Simulation summary

r²SCAN gives a (11-20)-oriented surface of ordered In0.5Al0.5Sb [#156] (film thickness 4.5 Å) a calculated min. direct gap of 1.730 eV.
When unstrained ZnO (hexagonal, P63mc) is measured, the band gap is 3.3 eV. GW (G0W0 from PBE) predicts that B4 ZnO (ε_biax = +1.2% in the (0001) plane) has a calculated min. direct gap of 1.958 eV.
LDA predicts that LaYAl2O6 [#123] has a calculated min. direct gap of 3.424 eV.
LDA predicts that ordered MgS0.2Te0.8 [#160] has a calculated min. direct gap of 1.849 eV.
Measurements on unstrained CaS (NaCl type, Fm-3m) find a smallest direct gap of 5.34 eV (single crystal, 2 K, direct gap at X point). GGA-PBEsol gives rocksalt CaS [#225] (ε_[001] = +2%, uniaxial) a calculated min. direct gap of 2.985 eV.
Experiment gives LiBr (Fm-3m) a band gap of 7.6 eV. HSE gives NaCl-type LiBr a calculated min. direct gap of 6.254 eV.
In the lab, BN (hexagonal layered, P63/mmc) shows a smallest direct gap of 6.36 eV (film, 300 K, photocurrent excitation spectroscopy). GGA-PBEsol predicts that w-BN [#186] (external pressure of 4 GPa) has a calculated min. direct gap of 8.249 eV.
Experiment gives bulk InSe (rhombohedral, R3m) a smallest direct gap of 1.35 eV. HSE06@PBE gives an atomically thin sheet of monoclinic InSe [#12] (1-layer slab) a calculated min. direct gap of 2.677 eV.
r²SCAN gives brownmillerite Sr2In2O5 [Ima2] (+0.8% uniaxial strain along [100]) a calculated min. direct gap of 1.423 eV.
HSE06+D3(BJ) gives cristobalite-type BAsO4 a calculated min. direct gap of 6.784 eV.
HSE06@PBE gives ordered Ga0.75Al0.25P [#215] (lattice parameters set to Ga3AlAs4 values) a calculated min. direct gap of 1.941 eV.
HSE06@PBE gives a (0 0 1)-oriented surface of Li9Bi2Sb [#71] (film thickness 14.0 Å) a calculated min. direct gap of 1.329 eV.
HSE06@PBE predicts that GeSi3O8 [C2/m] (+1% biaxial strain in the (010) plane) has a calculated min. direct gap of 5.931 eV.
Experimentally, unstrained SnO2 (P42/mnm) has a band gap of 3.5 eV (approximate). AM05 predicts that tetragonal rutile SnO2 (+1% uniaxial deformation along [001], cell otherwise fixed) has a calculated min. direct gap of 0.180 eV.
PBEsol0 predicts that RbN3 [#123] (ε_biax = -1.5% in the (100) plane) has a calculated min. direct gap of 5.665 eV.
HSE06@PBE predicts that an atomically thin sheet of SnTe (uniaxial ΔL/L0 = -1.5% along the in-plane direction orthogonal to a shortest lattice vector) (remark: doubtful: the k-points may have missed a band edge, or a crossing of bands) has a calculated min. direct gap of 0.873 eV.